First-principles data

Compound, Space group, System, Theory, Remark, Result, experiment
orthorhombic CoNi2Te2, Ibam, -, DFT (r2SCAN), -, plasma frequency 3.37 eV; rms Fermi velocity 3.99 ×10⁵ m/s; resistivity times mean free path 18.6 ×10⁻¹⁶ Ω m²; lowest plasma frequency 2.91 eV; highest plasma frequency 3.59 eV; resistivity times mean free path along best axis 15.3 ×10⁻¹⁶ Ω m², -
YScIn6, P4/mmm, -, DFT (r2SCAN), -, plasma energy (a) 6.1 eV; plasma energy (c) 6.1 eV, -
tetragonal NiSi2V5, P-4m2, -, PET-OMat-S (machine-learned potential), -, energy of formation -0.41 eV per atom, -
rhombohedral Bi2LiO6Tl, R3, -, DFT (r2SCAN), -, electron density of states mass 0.70 m_e; effective density of conduction states at 300 K 1.5e+19 per cm³; distance to the next conduction band 1.88 eV; hole mass 2.2 m_e; hole density of states mass 8.4 m_e; effective density of valence states at 300 K 6.1e+20 per cm³, -
orthorhombic Li2O5Si2, Ccc2, -, DFT (r2SCAN), -, shear modulus 53 GPa; Young's modulus 130 GPa, "Young's modulus = 122 GPa (polycrystal, 295 K, ultrasonic resonance); Li2O5Si2 (amorphous): shear modulus = 30 GPa"
triclinic Nb2Se9 (001)/tetragonal LaOF (001), -, -, r2SCAN+rVV10 with HSE06 band edges, -, valence offset (film less substrate) 0.463 eV; conduction offset (film less substrate) -4.44 eV, -
orthorhombic Ag2BaS4Sn, I222, -, DFT (r2SCAN), signs depend on the cell's orientation, second-harmonic coefficient (d14) -8.73 pm/V, -
orthorhombic Bi4O12Ti3, Aea2, -, DFT (r2SCAN), -, computed least direct gap slope with log volume 0.41 eV; hydrostatic bulk modulus 82.7 GPa, -
monoclinic AsSe2V2, C2/m, -, r2SCAN+rVV10, -, computed band gap 0.00 eV, -
cubic Ba2HfO6Pt, Fm-3m, -, r2SCAN+rVV10, -, computed band gap 2.14 eV, -
TaTeSe, P21/m, -, r2SCAN+rVV10, -, bulk modulus 34 GPa, -
rhombohedral As4Se3, R-3m, -, r2SCAN + SOC, "The undoped crystal's own electrons and holes change the coefficient by 10 μV/K or more up to 10¹⁹ per cm³ at 300 K, up to 10²⁰ at 600 K and up to 10²⁰ at 900 K, and the second set's often at heavier doping and lower temperature too. Those values, of which some even have their sign reversed, hang on the gap, and on giving electrons and holes the same relaxation time. r2SCAN usually makes a gap too narrow. HSE06 gives these bands a gap of 0.14 eV", "undoped Seebeck coefficient (a, 300 K) -11 μV/K; undoped Seebeck coefficient (a, 600 K) -29 μV/K; undoped Seebeck coefficient (a, 900 K) -47 μV/K; undoped Seebeck coefficient (c, 300 K) 64 μV/K; undoped Seebeck coefficient (c, 600 K) -13 μV/K; undoped Seebeck coefficient (c, 900 K) -48 μV/K", -
hexagonal MoN (10-10) deposited on tetragonal BiOF (001), -, -, r2SCAN+rVV10, -, shortest distance across 2.18 Å, -
triclinic ordered AgCd0.5Zn1.5GaS4, P1, "vacant silver site, at (0, 0, 0), Wyckoff 1a", r2SCAN with HSE06 band edges, further charges may be stable, zero phonon line (electron capture at charge 0) 2.36 eV; relaxation energy (electron capture at charge 0) 0.85 eV; mean phonon energy (electron capture at charge 0) 16 meV; lower bound on the Huang Rhys factor (electron capture at charge 0) 52.9; classical barrier to nonradiative capture (electron capture at charge 0) 0.67 eV; emission peak if radiative (electron capture at charge 0) 1.51 eV, -
γ-CuBr, F-43m, -, DFT (r2SCAN), -, electron Frohlich coupling 0.681; electron polaron binding 13 meV; electron polaron mass 0.21 m_e; hole Frohlich coupling 1.71; hole polaron binding 34 meV; hole polaron mass 1.9 m_e, -
tetragonal Eu2Ge2OS6Zn, P-421m, -, DFT (PBEsol), -, lattice constant a 9.270 Å; lattice constant c 6.040 Å, "a = 9.397, c = 6.159 Å (powder XRD)"
Sc2In2N, R-3m, -, DFT (r2SCAN), -, electron phonon coupling lambda 0.47; three lowest branches share of lambda 33 %; superconducting temperature 0.80 K; superconducting temperature anisotropic 1.2 K; superconducting temperature by McMillan's formula 1.0 K; superconducting temperature by Allen and Dynes formula 1.1 K, -
rhombohedral BiO6Sr2Tm, R-3, -, DFT (r2SCAN), -, electron density of states mass 0.61 m_e; effective density of conduction states at 300 K 1.2e+19 per cm³; distance to the next conduction band 3.43 eV, -
triclinic Cl2Cu9O18V4, P-1, -, DFT (r2SCAN), -, elastic constant (C11) 163 GPa; elastic constant (C12) 53.6 GPa; elastic constant (C13) 42.8 GPa; elastic constant (C22) 103 GPa; elastic constant (C23) 42.9 GPa; elastic constant (C33) 84.3 GPa, -
Ag2BeGeS4, I-4, electrons, HSE06 + SOC, -, Seebeck coefficient at 600 K (doping 1e+18 per cm³) -416 μV/K; Seebeck coefficient at 600 K (doping 1e+19 per cm³) -229 μV/K; Seebeck coefficient at 600 K (doping 1e+20 per cm³) -116 μV/K; Seebeck coefficient at 600 K (doping 1e+21 per cm³) -59 μV/K, -
TaNi3Al2, P4/mmm, -, DFT (r2SCAN), -, energy of formation -0.51 eV per atom, -
ilmenite-type MnO3Ti, -, -, r2SCAN+U, -, largest spin moment within a sphere 4.15 μB, "ordered moment = 4.55 μB (I, for Mn, neutron diffraction)"
tetragonal Cr4IrV5, P4/mmm, -, DFT (r2SCAN), -, shear modulus 76.4 GPa; Young's modulus 196 GPa; Poisson ratio 0.28; density 8.47 g/cm³; hydrostatic bulk modulus 150 GPa; universal anisotropy index 0.71, -
tetragonal Ag2MgSc3, P4/mmm, -, DFT (r2SCAN), -, plasma frequency 4.20 eV; rms Fermi velocity 4.21 ×10⁵ m/s; resistivity times mean free path 12.3 ×10⁻¹⁶ Ω m²; lowest plasma frequency 3.79 eV; highest plasma frequency 4.39 eV; resistivity times mean free path along best axis 11.7 ×10⁻¹⁶ Ω m², -